Simulation summary

triclinic Ca2Se3 [P-1]; rMS-RPBEl; average volume per atom: 27.7 A^3/atom
tetragonal ordered Cs0.5Rb0.5SrBi [P4mm]; r2SCAN meta-GGA; average volume per atom: 49.4 A^3/atom
tetragonal CuCo4Ti5 [P4/mmm]; r2SCAN meta-GGA; average volume per atom: 13.6 A^3/atom
cubic Ru3TaB [Pm-3m]; DFT-LDA; average volume per atom: 12.8 A^3/atom
half-Heusler GaPtTa; vdW-DF-C09; average volume per atom: 18.1 A^3/atom
tetragonal ordered InP0.2As0.8 [I-4m2]; DFT (PBEsol); average volume per atom: 27.6 A^3/atom
rhombohedral Pt2Nd3 [R-3]; r2SCAN meta-GGA; average volume per atom: 26.5 A^3/atom
rhombohedral GaBPAs [R3m], +1.2% biaxial strain in the (0001) plane; DFT (PBEsol); average volume per atom: 17.1 A^3/atom
In2TeS [Ima2], +1.2% biaxial strain in the (001) plane; DFT (PBEsol); average volume per atom: 28.2 A^3/atom
tetragonal Ni2FeTa [P4/mmm]; r2SCAN meta-GGA; average volume per atom: 12.2 A^3/atom
monoclinic ZrCrCuS4 [P2/m]; r2SCAN meta-GGA; average volume per atom: 18.3 A^3/atom
orthorhombic Al3PAs2 [Imm2], at 2 GPa; DFT (PBEsol); average volume per atom: 21.5 A^3/atom
monoclinic Na2Cu3(SeO3)4·4H2O [P2_1/c]; r2SCAN+U; average volume per atom: 11.1 A^3/atom; vs expt.: volume = 11.22 Å³/atom (296 K, diffraction)
Ta2Si3C4Ge [R3m], at 6 GPa; PET-OMat-S (machine-learned potential); average volume per atom: 13.3 A^3/atom
monoclinic C6H8N2O2 [P2_1/c]; rVV10; average volume per atom: 8.5 A^3/atom; vs expt.: volume = 9.13 Å³/atom (100 K, diffraction)
BaTi2PdAs4 [P-1]; r2SCAN meta-GGA; average volume per atom: 20.7 A^3/atom
tetragonal InCuTiMg [P4mm]; SG4; average volume per atom: 17.3 A^3/atom
tetragonal PdRb2Br5 [P4/mmm]; r2SCAN+rVV10; average volume per atom: 34.0 A^3/atom
β-brass (CuZn) [Pm-3m]; HSEsol; average volume per atom: 12.5 A^3/atom; vs expt.: volume = 12.77 Å³/atom (diffraction)
TiPt8 [I4/mmm], -1% uniaxial strain along [001]; r2SCAN meta-GGA; average volume per atom: 15.2 A^3/atom; vs expt.: unstrained TiPt8 (I4/mmm): volume = 14.96 Å³/atom (diffraction)
LiBO2 [Pnma]; r2SCAN meta-GGA; average volume per atom: 9.6 A^3/atom; vs expt.: LiBO2 (P21/c): volume = 9.26 Å³/atom (diffraction)
triclinic NbLi4KO5 [P-1]; r2SCAN meta-GGA; average volume per atom: 10.8 A^3/atom
rhombohedral ordered Sn1.5Si0.5Pb3 [R3m]; HISS; average volume per atom: 36.4 A^3/atom
AgVF5 [C2/c]; r2SCAN+U; average volume per atom: 14.7 A^3/atom
La5GaSn2 [I4/mcm]; r2SCAN meta-GGA; average volume per atom: 32.6 A^3/atom
cubic InRhRuSc [F-43m]; r2SCAN meta-GGA; average volume per atom: 16.4 A^3/atom
tetragonal ordered ZnS0.5Te0.25Se0.25 [I-4], 1 + 1 superlattice; PET-OMat-S (machine-learned potential); average volume per atom: 23.2 A^3/atom
low-temperature phase MnBi [P63/mmc]; r2SCAN meta-GGA; average volume per atom: 24.3 A^3/atom; vs expt.: volume = 24.50 Å³/atom (diffraction)
orthorhombic ordered ZrAsSe0.5S0.5 [Imm2]; r2SCAN meta-GGA; average volume per atom: 20.0 A^3/atom
orthorhombic PtRbSi [Cmce]; r2SCAN meta-GGA; average volume per atom: 29.1 A^3/atom
trigonal Bi4InSe7 [P-3m1], -1% biaxial strain in the (0001) plane; r2SCAN+rVV10; average volume per atom: 28.1 A^3/atom
Hf2Rh2BiSb [Pm]; r2SCAN meta-GGA; average volume per atom: 21.1 A^3/atom